First-principles data

Ga2CuKCl8 [P-3] | r2SCAN+rVV10 | volume per atom: 24 Å³/atom
C8H7N3 [P21/c] | r2SCAN+rVV10 | volume per atom: 9 Å³/atom
SC16 GaAs [Pa-3] | optPBE-vdW | volume per atom: 22 Å³/atom [measured: GaAs (F-43m): volume = 22.59 Å³/atom (diffraction)]
ordered Mg0.5Hg0.5Te [P-4m2] | WC | volume per atom: 34 Å³/atom
Cd2Hg2RbAs3 [Pmmm] | r2SCAN+rVV10 | volume per atom: 26 Å³/atom
PdLa6Se5 [C2/m] | r2SCAN+rVV10 | volume per atom: 28 Å³/atom
La5Mg4Cu4 [I4/m] | r2SCAN | volume per atom: 25 Å³/atom
CuPdLaCa [Amm2] | SevenNet-0 (machine-learned potential) | volume per atom: 25 Å³/atom
NaK2Sb [P63/mmc] | r2SCAN+rVV10 | volume per atom: 37 Å³/atom
TaLaCa2O6 [R-3] | r2SCAN | volume per atom: 14 Å³/atom
C10F8N2 [P21/c] | r2SCAN+rVV10+SOC | volume per atom: 13 Å³/atom
ScNiIrSn [F-43m] | r2SCAN | volume per atom: 16 Å³/atom
TiSiC2 [R3m], R3m order with 50% unlike pairs | r2SCAN | volume per atom: 12 Å³/atom
perovskite potassium trifluorozincate [Pm-3m] | BEEF-vdW | volume per atom: 14 Å³/atom [measured: volume = 13.29 Å³/atom (diffraction)]
Ra2PtH4 [I4/mmm] | r2SCAN | volume per atom: 19 Å³/atom
CaNb2O6 (calcium metaniobate) [C2/m] | r2SCAN | volume per atom: 14 Å³/atom [measured: CaNb2O6 (Pbcn): volume = 12.41 Å³/atom (diffraction)]
LaTi0.625Y0.375O3 [Pnma], randomly mixed alloy | r2SCAN+U | volume per atom: 14 Å³/atom
Zr6O [Pnma] | r2SCAN | volume per atom: 20 Å³/atom
AgCs5Cl4 [I4/mmm], +0.8% uniaxial strain along [001] | PBEsol | volume per atom: 43 Å³/atom
AgAuI2 [P63/mmc] | optB86b-vdW | volume per atom: 35 Å³/atom
IrSbS [Pca21] | r2SCAN+rVV10 | volume per atom: 18 Å³/atom [measured: volume = 18.23 Å³/atom (diffraction)]
Hf3TiBi2P2 [P3m1] | r2SCAN | volume per atom: 21 Å³/atom
Ta2NbRu3Ni3Cu3 [P-1] | PBEsol | volume per atom: 13 Å³/atom
AlNi2Pt [I-4m2] | r2SCAN (remark: doubtful) | volume per atom: 12 Å³/atom